Computed values

r2SCAN predicts that BaGaH5 (P21) has a vibrational entropy (50 K) of 18.9 J/(mol K), a vibrational entropy (100 K) of 46.9 J/(mol K), a vibrational entropy (200 K) of 88.9 J/(mol K), a vibrational entropy (298 K) of 121.8 J/(mol K), a vibrational entropy (600 K) of 201.6 J/(mol K) and a vibrational entropy (1000 K) of 275.1 J/(mol K). r2SCAN+rVV10 predicts that C₇H₅Br₂O₂Re (P2₁/m) has a vibrational entropy (50 K) of 53 J/(mol K), a vibrational entropy (100 K) of 117 J/(mol K), a vibrational entropy (200 K) of 214 J/(mol K), a vibrational entropy (298 K) of 289 J/(mol K), a vibrational entropy (600 K) of 468 J/(mol K) and a vibrational entropy (1000 K) of 636 J/(mol K). r2SCAN predicts that Al₃Si₂Zr₃ (P6̄2m) has an energy above hull of 71 meV/atom, a cohesive energy of 5.33 eV/atom, a states at Fermi level of 0.48 per eV per atom, an unenhanced Sommerfeld coefficient of 9.04 mJ/(mol K²) and a density of 4.80 g/cm³. r2SCAN gives Ag5Au6 (C2/m) an energy above hull of 62 meV/atom, a cohesive energy of 3.18 eV/atom, a states at Fermi level of 0.26 per eV per atom, an unenhanced Sommerfeld coefficient of 6.8 mJ/(mol K²), a density of 14.4 g/cm³ and a formation energy with spin-orbit coupling of -0.007 eV/atom. PBEsol+DMFT predicts that CoPd₅ (P6̄2m) (+1.5% (101̄0) biaxial strain) has an electronic heat capacity coefficient γ of 91.44 mJ/(mol K²). r2SCAN predicts that B₂Ba₂O₆Sr (C2/m) has an isochoric heat capacity (50 K) of 51 J/(mol K), an isochoric heat capacity (100 K) of 110 J/(mol K), an isochoric heat capacity (200 K) of 165 J/(mol K), an isochoric heat capacity (298 K) of 195 J/(mol K), an isochoric heat capacity (600 K) of 241 J/(mol K) and an isochoric heat capacity (1000 K) of 261 J/(mol K). r2SCAN predicts that Ca₂GaSi (P2₁/m) has an energy above hull of 11 meV/atom, a cohesive energy of 3.51 eV/atom, a states at Fermi level of 0.37 per eV per atom, an unenhanced Sommerfeld coefficient of 3.48 mJ/(mol K²) and a density of 2.95 g/cm³. r2SCAN gives Ge₆Ho₂Ni (Amm2) an energy above hull of 20 meV/atom, a states at Fermi level of 0.21 per eV per atom, an unenhanced Sommerfeld coefficient of 4.50 mJ/(mol K²) and a density of 8.08 g/cm³. PBEsol predicts that Mg4Cu3AgSb4 (P-43m) has a mean linear thermal expansion coefficient at 300 K of 15.96 10⁻⁶/K, a mean Grüneisen parameter at 300 K of 1.786, a heat capacity at constant pressure at 300 K of 293.4 J/(mol K) and an entropy at 298.15 K of 426.2 J/(mol K). PBEsol+DMFT gives a thin (010)-oriented layer of As₂Co₂Ni₃ (with a thickness of about 11 Å, orientation given in the ordered crystal's own axes) an electronic heat capacity coefficient γ of 48.867 mJ/(mol K²). r2SCAN predicts that Cu₄PtZn₅ (P4/mmm) has an energy above hull of 26 meV/atom, a cohesive energy of 3.06 eV/atom, a states at Fermi level of 0.24 per eV per atom, an unenhanced Sommerfeld coefficient of 5.7 mJ/(mol K²), a density of 10.08 g/cm³ and a formation energy with spin-orbit coupling of -0.196 eV/atom. harmonic phonons (r2SCAN+U, with PBEsol+U's Born charges) predicts that natisite-type Li₂O₅SiV has a ratio of the lowest phonon gap's upper edge to its lower (1 if there is no gap) by r2SCAN+U of 1.28, a zero-point energy by r2SCAN+U of 83.8 meV per atom, a vibrational entropy at 298 K by r2SCAN+U of 138.6 J/(mol K) and a harmonic heat capacity at 298 K by r2SCAN+U of 153.0 J/(mol K). r2SCAN predicts that Mn2Fe2NiIrGa2 (P-4m2) has an energy above hull of 92 meV/atom, a cohesive energy of 4.39 eV/atom, a states at Fermi level of 0.62 per eV per atom, an unenhanced Sommerfeld coefficient of 11.76 mJ/(mol K²), a density of 10.05 g/cm³ and a formation energy with spin-orbit coupling of -0.229 eV/atom. r2SCAN predicts that Sc2Fe2Ge2C (C2/m) has an energy above hull of 0.0 meV/atom, a cohesive energy of 5.21 eV/atom, a states at Fermi level of 0.35 per eV per atom, an unenhanced Sommerfeld coefficient of 5.81 mJ/(mol K²) and a density of 5.77 g/cm³. r2SCAN gives Co₃Rh₃W₂ (P6̄m2) an energy above hull of 86 meV/atom, a cohesive energy of 5.87 eV/atom, a states at Fermi level of 0.56 per eV per atom, an unenhanced Sommerfeld coefficient of 10.56 mJ/(mol K²), a density of 13.59 g/cm³ and a formation energy with spin-orbit coupling of -0.055 eV/atom. r2SCAN gives CoInNbNi (F4̄3m) an energy above hull of 55 meV/atom, a cohesive energy of 4.69 eV/atom, a states at Fermi level of 0.58 per eV per atom, an unenhanced Sommerfeld coefficient of 5.44 mJ/(mol K²) and a density of 9.23 g/cm³. r2SCAN+rVV10 predicts that S₅SnSr₄ (I4) has an isochoric heat capacity (50 K) of 80 J/(mol K), an isochoric heat capacity (100 K) of 166 J/(mol K), an isochoric heat capacity (200 K) of 222 J/(mol K), an isochoric heat capacity (298 K) of 237 J/(mol K), an isochoric heat capacity (600 K) of 246 J/(mol K) and an isochoric heat capacity (1000 K) of 248 J/(mol K). r2SCAN gives cubic Al₃Ti a lowest optical phonon at the zone centre (negative if imaginary) of 272.1 cm⁻¹, a mean linear thermal expansion coefficient at 300 K of 10.67 10⁻⁶/K, a mean Grüneisen parameter at 300 K of 1.569, a heat capacity at constant pressure at 300 K of 90.00 J/(mol K) and an entropy at 298.15 K of 88.44 J/(mol K). In the lab, Al3Ti (I4/mmm) shows a linear thermal expansion coefficient of 14 10⁻⁶/K. In the lab, Al3Ti (I4/mmm) shows a heat capacity of 90.48 J/(mol K) (powder, 298.15 K, adiabatic calorimetry) and a standard entropy of 94.56 J/(mol K) (298 K). r2SCAN gives ErNaO₈S₂ (P2₁/m) an isochoric heat capacity (50 K) of 42 J/(mol K), an isochoric heat capacity (100 K) of 98 J/(mol K), an isochoric heat capacity (200 K) of 160 J/(mol K), an isochoric heat capacity (298 K) of 197 J/(mol K), an isochoric heat capacity (600 K) of 257 J/(mol K) and an isochoric heat capacity (1000 K) of 282 J/(mol K). r2SCAN predicts that MnTaV (Imma) has an energy above hull of 5 meV/atom, a cohesive energy of 5.46 eV/atom, a states at Fermi level of 0.51 per eV per atom, an unenhanced Sommerfeld coefficient of 3.63 mJ/(mol K²), a density of 11.16 g/cm³ and a formation energy with spin-orbit coupling of -0.175 eV/atom. PBEsol+DMFT gives a thin (100)-oriented layer of MnPdSi₂Y (≈8 Å thick, Mn → Re substitution at the outermost Mn sites) an electronic heat capacity coefficient γ of 20.855 mJ/(mol K²). r2SCAN gives B₆Cr₂Ni₃ (Amm2) an energy above hull of 36 meV/atom, a cohesive energy of 5.57 eV/atom, a states at Fermi level of 0.47 per eV per atom, an unenhanced Sommerfeld coefficient of 12.1 mJ/(mol K²) and a density of 6.63 g/cm³. r2SCAN predicts that AuNiPt₂ (P4mm) has an energy above hull of 83 meV/atom, a cohesive energy of 4.87 eV/atom, a states at Fermi level of 0.76 per eV per atom, an unenhanced Sommerfeld coefficient of 7.16 mJ/(mol K²), a density of 18.22 g/cm³ and a formation energy with spin-orbit coupling of -0.011 eV/atom. PBEsol+DMFT predicts that Ag₅Ti (P4/mmm) (at the lattice parameters of ZrAg₅) has an electronic heat capacity coefficient γ of 16.278 mJ/(mol K²).